| crystal | space group | case | method | remark | result | expt. |
|---|---|---|---|---|---|---|
| Ni6GaAl | P4/mmm | - | r2SCAN | - | imaginary part of the dielectric constant due to interband transitions at 0.5 eV 32; imaginary part of the dielectric constant due to interband transitions at 0.75 eV 52; imaginary part of the dielectric constant due to interband transitions at 1 eV 62; imaginary part of the dielectric constant due to interband transitions at 1.25 eV 52; imaginary part of the dielectric constant due to interband transitions at 1.5 eV 43; imaginary part of the dielectric constant due to interband transitions at 2 eV 24 | - |
| intermetallic CaYPd4Al2 | P-6m2, no. 187 | - | r2SCAN | - | reflectance trough wavelength 490 nm; R at the reflectance dip 37 % | - |
| CaPd2As2 | P4/mmm | - | r2SCAN | - | worst-axis ρ0λ 18.5 ×10⁻¹⁶ Ω m² | - |
| MgHfWO6 (magnesium hafnium tungsten oxide) | P42nm, no. 102 | - | r2SCAN | - | highest longitudinal-optic (LO) polar mode frequency 877 1/cm | - |
| Mg14CdZnO16 (magnesium cadmium zinc oxide) | P4/mmm, no. 123 | - | r2SCAN | - | mean force-constant self-term for Mg 178 N/m; mean force-constant self-term for Cd 263 N/m; mean force-constant self-term for Zn 151 N/m; mean force-constant self-term for O 187 N/m | - |
| intermetallic BaSrPd2Tl4 | Amm2, no. 38 | - | r2SCAN | - | imaginary part of the dielectric constant due to interband transitions at 0.5 eV 60; imaginary part of the dielectric constant due to interband transitions at 0.75 eV 41; imaginary part of the dielectric constant due to interband transitions at 1 eV 38; imaginary part of the dielectric constant due to interband transitions at 1.25 eV 26; imaginary part of the dielectric constant due to interband transitions at 1.5 eV 17; imaginary part of the dielectric constant due to interband transitions at 2 eV 17 | - |
| Sr16Co7ScNb8O48 | Fm-3m, no. 225 | - | r2SCAN+U | - | cell volume per atom 12 Å3/atom | - |
| Sr2BN2F | Pnma, no. 62 | N antisite on the F site (N_F), under the most favorable growth conditions for the defect | r2SCAN with HSE06 band edges | further charges may be stable | charge-state +4 formation energy (EF at the VB maximum) 2.02 eV; charge-state +2 formation energy (EF at the VB maximum) 1.40 eV; charge-state +1 formation energy (EF at the VB maximum) 1.39 eV; charge-state 0 formation energy (EF at the VB maximum) 2.68 eV; charge-state -1 formation energy (EF at the VB maximum) 4.59 eV | - |
| BiCoTeO6 | P-31c, no. 163 | temperature: 300 K | r2SCAN+U | - | phonon frequency below which 50% of the heat is carried 70 1/cm; phonon frequency below which 90% of the heat is carried 286 1/cm | - |
| intermetallic YCo2Ni | R-3m, no. 166 | - | r2SCAN | - | average Bader volume per Y atom 14.3 Å³; average Bader volume per Co atom 14.5 Å³; average Bader volume per Ni atom 14.2 Å³ | - |
| Ra2AgO3 (radium silver oxide) | Immm, no. 71 | - | r2SCAN | - | R at λ = 450 nm 14 %; R at λ = 550 nm 16 %; R at λ = 633 nm 21 %; R at λ = 650 nm 27 % | - |
| Imma MgB7(010) on Fm-3m AgBr(100) | - | - | r2SCAN+rVV10 with HSE06 band edges | - | valence band offset of MgB7 with respect to AgBr 0.26 eV; conduction band offset of MgB7 with respect to AgBr 0.47 eV | - |
| cubic Y2O3 | Ia-3, no. 206 | vacancy–N complex (V_Y–N_O) | PBE0 | N_O–v_Y(-4) may not be converged | (-3/-4) transition level above the valence band 4.48 eV | - |
| Pd6ScO8 (palladium scandium oxide) | Fm-3m, no. 225 | - | r2SCAN | - | plasma frequency ωp 1.5 eV; Fermi velocity vF (rms) 0.15 ×10⁶ m/s; logarithmic average phonon frequency ω_log 14 meV; ħω̄_2 29 meV; Eliashberg function moment 2∫ω α²F(ω) dω 110 meV²; λ-weighted median phonon energy 13 meV | - |
| SrAgGe2 (strontium silver germanide) | Pnma, no. 62 | neutral vacancy on the Ag sublattice (V_Ag), μ_Ag at the Ag-rich limit | r2SCAN | - | ΔEf 0.5 eV | - |
| NbFeSb half-Heusler | - | - | r2SCAN | - | lattice contribution to the thermal conductivity along a at room temperature (Boltzmann transport, r2SCAN functional) 30.50 W/m-K; phonon thermal conductivity along b at room temperature from r²SCAN Boltzmann transport calculations 30.50 W/m-K; lattice thermal conductivity along [001] at room temperature obtained by solving the BTE with r2SCAN force constants 30.50 W/m-K; κ-weighted median phonon MFP (r2SCAN, BTE, 300 K) 53.7 nm; r2SCAN-BTE orientationally averaged lattice thermal conductivity at room temperature in the isotopically pure limit 30.83 W/m-K; Γ_4ph/Γ_total of heat-carrying phonons at room temperature (r2SCAN, BTE) 3.2 % | thermal conductivity 14 W/(m K) (polycrystal, 295 K, laser flash), thermal conductivity 17 W/(m K) (polycrystal, 295 K) |